Calculated properties

Compound	Space group	Case	Theory	Estimated Stokes shift of Ce³⁺ [eV]	Estimated width of each of Ce³⁺'s two emission bands at 300 K [meV]
orthorhombic Ca2Sr2Ba2RbH5S4	Ccce, no. 68	site: Sr	an estimate of Ce³⁺'s light (r²SCAN+U ΔSCF and a learned potential's force constants)	0.22	184